ZrNiSn (Pnma, No. 62) by r²SCAN => atomic volume 17.9 Å^3/atom [expt.: ZrNiSn (F-43m): volume = 19.04 Å³/atom (diffraction)]
Ti5FeNi4 (P4/mmm, No. 123) by r²SCAN => shortest Ti–Ni distance 2.50 Å, shortest Ti–Fe distance 2.55 Å
TiCo2Al2 (R3m), -3% uniaxial strain along [0001], other dimensions held by MS0 => near-Fermi-level density of states (DOS, window half-width ≈ 0.2 eV) 0.796 states/eV per atom, spin polarisation near the Fermi level -18.33 %, highest spin magnetic moment among all atomic sites 1.386 Bohr magnetons
BiInTa2O8 (P-1), holes by HSE06 with spin–orbit coupling (remark: The holes are so heavy that they may hop rather than move in bands, which the calculation assumes) => S at carrier concentration 1e+18 cm⁻³ and T = 600 K 785 μV K⁻¹, S at carrier concentration 1e+19 cm⁻³ and T = 600 K 586 μV K⁻¹, S at carrier concentration 1e+20 cm⁻³ and T = 600 K 388 μV K⁻¹, S at carrier concentration 1e+21 cm⁻³ and T = 600 K 187 μV K⁻¹
Ti4MnRh5 (P4/mmm, No. 123) by r²SCAN => imaginary part of the interband dielectric function at 3 eV 22, imaginary part of the interband dielectric function at 5 eV 12
MnNi2 (I4_1/amd, No. 141), neutral nickel vacancy by r²SCAN => ΔM_tot per vacancy -0.02 Bohr magnetons
CoNi (Pmma), (001) surface by r²SCAN => surface energy 2.39 J/m^2
Ag2SiSeTe2 (Cmc21), (010) surface, 11.1 Å film by HSE => calculated band gap 1.61 eV